Within optB88-vdW, Ti3GaC (space group C2/m) is found to have a density of states within about 0.4 eV of the Fermi level of 0.805 states/eV per atom. Within r2SCAN meta-GGA, La2Rh4Sn3As (space group P-4m2) is found to have a states at the Fermi level per eV per atom of its element (La 5d) of 0.69, a states at the Fermi level per eV per atom of its element (La 4f) of 0.072, a states at the Fermi level per eV per atom of its element (Rh 4d) of 0.44, a states at the Fermi level per eV per atom of its element (Sn 5s) of 0.035, a states at the Fermi level per eV per atom of its element (Sn 5p) of 0.40 and a states at the Fermi level per eV per atom of its element (As 4s) of 0.023. ZrMo2S8 (space group C2/m) was studied in HLE17, where its density of states within about 0.4 eV of the Fermi level equals 0.214 states/eV per atom. NpAl3 (space group Pm-3m) was studied in r2SCAN meta-GGA, where its plasma frequency equals 3.63 eV, its rms Fermi velocity equals 4.49 ×10⁵ m/s and its resistivity times mean free path equals 17.7 ×10⁻¹⁶ Ω m². Within r2SCAN meta-GGA, ScInS2 (space group R-3m) is found to have an electrons per atom (filled shells, Sc 3d) of 1.6, an electrons per atom (filled shells, In 5s) of 1.8, a band centre from the valence band top (filled shells, In 5s) of -3.70 eV, an electrons per atom (filled shells, In 5p) of 1.0, an electrons per atom (filled shells, S 3p) of 4.8 and a band centre from the valence band top (filled shells, S 3p) of -3.44 eV. (ClO2)NbF6 (space group Pmmn) was studied in r2SCAN+rVV10, where its energy above hull equals 0.0 meV/atom, its cohesive energy equals 4.07 eV/atom and its density equals 3.20 g/cm³. Within r2SCAN meta-GGA, the (010) surface of MnFe (space group Pmmn) is found to have a surface energy of 2.17 J/m². Within r2SCAN+U, LaCrF6 (space group Fm-3m) is found to have an energy above hull of 85 meV/atom and a density of 3.32 g/cm³. O vacancy in MoTeO6 (space group R-3) (in equilibrium with the phases into which the crystal would decompose) was studied in r2SCAN with HSE06 band edges (remark: further charges may be stable), where its formation energy with Fermi level in mid gap equals 0.25 eV. MgCdZn2S4 (space group I-42m) was studied in DFT (PBEsol), where its lowest optical phonon at the zone centre (negative if imaginary) equals 73.51 cm⁻¹, its mean electronic relative permittivity equals 5.588, its long-wavelength refractive index (mean over directions) equals 2.364 and its birefringence (extraordinary less ordinary index) equals -0.003. Within r2SCAN+U, Al2MoO6 (space group P4_2/mnm) is found to have an energy of formation of -2.70 eV per atom. A V_{Ge} center in Mg2GeO4 (space group Pnma) was studied in r2SCAN with HSE06 band edges (remark: further charges may be stable), where its zero phonon line (hole capture at charge -2) equals 2.85 eV, its relaxation energy (hole capture at charge -2) equals 1.02 eV, its emission peak if radiative (hole capture at charge -2) equals 1.82 eV and its emission width at 300 K (hole capture at charge -2) equals 0.60 eV. Within r2SCAN meta-GGA, Ni5Pt (space group P-62m) is found to have an absorption of a small sphere in water (400 to 700 nm) of 13 μm²/μm³ and an absorption of a small sphere in water (700 to 1350 nm) of 3.3 μm²/μm³. Within HSE06 hybrid DFT, Rb3KW2S8 (space group P-3m1) is found to have a calculated band gap of 2.94 eV. BaMnPF (space group P4/nmm) was studied in r2SCAN meta-GGA, where its calculated least direct gap equals 1.29 eV. Within r2SCAN meta-GGA, the (100) surface of Ta4MoC4 (space group I4/m) (6.9 Å film) is found to have a mean distance to the nearest neighbour of 2.089 Å, a distance between the film's outermost nuclei of 6.307 Å and a shortest distance between two atoms of 1.985 Å. A free-standing 2D crystal of AsS2 (space group C2) (3 layers) was studied in r2SCAN+D3(BJ), where its cleavage energy equals 0.32 J/m². CsKAg2Te2 (space group P-3m1) was studied in DFT (PBEsol), where its bulk modulus equals 27 GPa. an I4/mmm Ba2ZnN2 (110)/R-3c Al2O3 (01-12) junction was studied in r2SCAN+rVV10 with HSE06 band edges, where its valence offset (film less substrate) equals 2.98 eV and its conduction offset (film less substrate) equals -4.03 eV. K2Mg2BiSb (space group P4mm) was studied in r2SCAN+rVV10, where its energy above hull equals 1 meV/atom, its cohesive energy equals 2.48 eV/atom, its density equals 3.94 g/cm³ and its formation energy with spin-orbit coupling equals -0.668 eV/atom. F-43m YPtSb(110) on R-3m NaHoS2(10-14) was studied in r2SCAN+rVV10 with HSE06 band edges (remark: 4f levels left out), where its valence offset (film less substrate) equals 2.67 eV and its conduction offset (film less substrate) equals 0.198 eV. ScCo (space group Cmcm) was studied in MACE-MPA-0 (machine-learned potential), where its volume equals 16.8 Å³ per atom. As measured, ScCo (Pm-3m) has a volume of 15.55 Å³/atom (diffraction). Within r2SCAN+rVV10, Cu2SiO3(SeO3) (space group P-1) is found to have a density of 4.29 g/cm³, an energy above competing phases of 55 meV/atom and a cohesive energy of 4.73 eV/atom. A free-standing 2D crystal of RhTeBr (space group C2/m) (1 layer) was studied in r2SCAN+D3(BJ), where its cleavage energy equals 0.34 J/m². YAu2ZnAl (space group I-4m2) was studied in r2SCAN meta-GGA, where its colour CIELAB (L*) equals 78, its colour CIELAB (a*) equals 10, its colour CIELAB (b*) equals 3 and its colour CIELAB (C*) equals 11. BaTe2O6 (space group Cmcm) was studied in r2SCANh, where its calculated least direct gap equals 3.94 eV, its calculated band gap with spin-orbit coupling equals 3.35 eV, its density equals 6.17 g/cm³ and its energy above competing phases equals -21 meV/atom. YScO3 (space group P63cm) was studied in r2SCAN meta-GGA, where its refractive indices for light polarised (across c) equals 1.974 and its refractive indices for light polarised (along c) equals 2.029. CuPO3F·2H2O (space group P21/c) was studied in r2SCAN+rVV10, where its energy of formation equals -1.55 eV per atom. Within r2SCAN meta-GGA, CaPd2Ge (space group Pnma) is found to have a wavelength (dip in reflectance) of 650 nm and a reflectance (dip in reflectance) of 48 %. Within r2SCAN meta-GGA, Ba2N2F (space group C2/c) (remark: without LO-TO splitting) is found to have a top optical phonon of 1313 cm⁻¹. HfPtZn (space group P-62m) was studied in r2SCAN meta-GGA, where its mean interband ε2 from 800 to 2500 nm equals 35. Within DFT (PBEsol), Rb4ICl7 (space group Amm2) is found to have a highest zone-centre vibration of the computed cell of 344.3 cm⁻¹.